BaSrTi2O6 [I4mm, tetragonal] by r²SCAN -> unit-cell parameter a 5.587 Å, length of lattice vector c 7.984 Å, mass per unit volume 5.552 g/cm³, average nearest-neighbor distance ⟨d_NN⟩ 2.093 Å
CuMgPdSn [F-43m, cubic] by GGA-PBEsol -> formation energy -0.40 eV atom⁻¹
Ca2MnCo3Si4 [C222], double counting: fixed, kelvin: 600 by PBEsol+DMFT at 600 K with a fixed double counting -> magnetic-ion contribution to the states at the poorer edge of the DMFT gap (0 if there is no gap or a wide band sets it) 0.0 %
diamond cubic Si (001) surface [Fd-3m, cubic], 9.5-Å-thick slab passivated with hydrogen by WC -> CBM depth below vacuum 3.88 eV
Nb2Ir2GaGe [P-4m2] by GGA-PBE -> formation energy -0.50 eV atom⁻¹
HgCdOCl2 [P3m1, trigonal] by rev-vdW-DF2 -> mass per unit volume 5.75 g/cm³, energy relative to the most stable decomposition products 106 meV atom⁻¹
MoFe2Co2Be18 [Fd-3m, cubic] by r²SCAN -> cell volume per atom 8.9 Å3/atom
SrFeAsF [P4/nmm, tetragonal] by r²SCAN -> mass per unit volume 5.37 g/cm³, energy relative to the most stable decomposition products -41 meV atom⁻¹, cohesive energy of the solid 4.59 eV atom⁻¹
ZnTe [F-43m, cubic] by LDA -> cell volume per atom 27.1 Å3/atom [experiment: volume = 28.08 Å³/atom (diffraction)]
Mn2FeCl6 [Pbcn] by a study of an altermagnet's splitting in HSE06 (with r2SCAN+U+rVV10's k-mesh correction) (remark: from a coarse k-mesh) -> average altermagnetic spin splitting (HSE06) 0.006 eV
Ra2CdAs2 [Ibam, orthorhombic] by r2SCAN+rVV10 -> rigidity modulus 17 GPa, Young's modulus (Y) 44 GPa
ZnCS3 [R-3c, rhombohedral] by MACE-MPA-0 (machine-learned potential) -> lowest zone-centre optic mode frequency (negative when imaginary) -34.68 cm^-1